| crystal | symmetry | theory | shear modulus (isotropic average) [GPa] | E_iso [GPa] | effective isotropic Poisson ratio | elastic stiffness constant C11 [GPa] | elastic stiffness constant C12 [GPa] | elastic stiffness constant C13 [GPa] | experimental value |
|---|---|---|---|---|---|---|---|---|---|
| rock-salt RbF | Fm-3m | r2SCAN+D3 | 14.5 | 37.8 | 0.303 | 70.1 | 12.9 | 12.9 | shear modulus = 13 GPa (rocksalt), Young's modulus = 33.35 GPa (NaCl structure, polycrystal, 298 K, Voigt-Reuss-Hill average of single-crystal constants, from single-crystal elastic constants), Poisson's ratio = 0.276 (298.15 K), C11 = 55.3 GPa (295 K), C12 = 14 GPa (295 K) |